Simulation summary

SrRhPdP$_{2}$ [I$\bar{4}$m2] by r2SCAN meta-GGA => volume 17 Å³/atom
ZrOsSi [Pnma] by r2SCAN meta-GGA => volume 16 Å³/atom
RbAgCu$_{2}$H$_{4}$ [F$\bar{4}$3m] by DFT (PBEsol) => volume 13 Å³/atom
TlReOCl4 [C2/m] by r2SCAN+rVV10 => volume 23 Å³/atom
3C-SiC [F$\bar{4}$3m], (111) plane strained biaxially by +1.5% by GAM => volume 11 Å³/atom [measured: unstrained SiC (F-43m): volume = 10.35 Å³/atom (diffraction)]
Tl$_{2}$Cu$_{2}$ZrSe$_{4}$ [C2/m] by r2SCAN meta-GGA => volume 24 Å³/atom
ZrMo$_{3}$B$_{2}$C$_{2}$ [Amm2] by r2SCAN meta-GGA => volume 11 Å³/atom
ScRhIn$_{5}$ [P4/mmm], uniaxially strained by -0.5% along [100] by r2SCAN meta-GGA => volume 22 Å³/atom
Li$_{3}$Mg$_{2}$F$_{7}$ [Cmc2$_{1}$] by r2SCAN meta-GGA => volume 10 Å³/atom
Cu(BF4)F [P21/c] by r2SCAN+U+rVV10 => volume 12 Å³/atom
MgAu2Sn [P4/mmm] by MS1 => volume 19 Å³/atom
TaVCu$_{6}$Zn$_{4}$ [I4/mmm], at 15 GPa by HSE06 hybrid DFT (remark: doubtful: it relaxed to a cell whose proportions differ from the given one's by over 8%) => volume 12 Å³/atom
SmPd2As2 [I4/mmm, #139] by r2SCAN meta-GGA => volume 19 Å³/atom
Pd$_{3}$Pb$_{3}$Bi$_{4}$ [R$\bar{3}$], spin-restricted by r2SCAN+rVV10 => volume 27 Å³/atom
ZnNi$_{2}$AsO$_{6}$ [P1] by r2SCAN+U => volume 10 Å³/atom
SrTiO$_{3}$ [Amm2] by rigid-ion Morse (force field) (remark: doubtful) => volume 12 Å³/atom [measured: SrTiO3 (Pm-3m): volume = 11.91 Å³/atom (diffraction)]
CoPd$_{2}$CuSn$_{4}$ [P3m1] by PET-OMat-S (machine-learned potential) => volume 19 Å³/atom
Zr$_{2}$MnNi$_{2}$ [Immm] by r2SCAN meta-GGA => volume 16 Å³/atom
chalcopyrite MgSiAs$_{2}$ [I$\bar{4}$2d], (100) plane strained biaxially by +1.6% by r2SCAN meta-GGA => volume 24 Å³/atom
Ti$_{3}$Ge [Pm$\bar{3}$m] by PET-OMAD-S (machine-learned potential) => volume 15 Å³/atom
Rh$_{2}$PtCoAl$_{4}$ [R$\bar{3}$m] by DFT (PBEsol) => volume 13 Å³/atom
YScAl$_{4}$ [F$\bar{4}$3m] by HSE06 hybrid DFT => volume 19 Å³/atom
SrCoO$_{6}$Br [P312], uniaxially strained by -0.5% along [0001] by PET-MAD-S 1.6+D3(BJ) (machine-learned potential) => volume 12 Å³/atom
Ti3Sn [Pm-3m], +0.8% biaxial strain in the (001) plane by SevenNet-0 (machine-learned potential) => volume 18 Å³/atom
Mo$_{12}$CoSi$_{3}$ [Pmmm] by r2SCAN meta-GGA => volume 15 Å³/atom
Pb$_{2}$YPaS$_{6}$ [R3] by r2SCAN+rVV10 => volume 27 Å³/atom
YAgAl [C2/m] by HSE06 hybrid DFT => volume 22 Å³/atom
Pt$_{2}$InSn [P4/mmm] by HSE06 hybrid DFT => volume 18 Å³/atom
FeCoP [P4/nmm] by r2SCAN meta-GGA => volume 11 Å³/atom
Rh$_{8}$In [I4/mmm] by r2SCAN meta-GGA => volume 14 Å³/atom
Sr$_{8}$MgAu$_{2}$ [C2/m] by r2SCAN meta-GGA => volume 41 Å³/atom
WPd$_{3}$Rh$_{5}$ [Imm2] by r2SCAN meta-GGA => volume 14 Å³/atom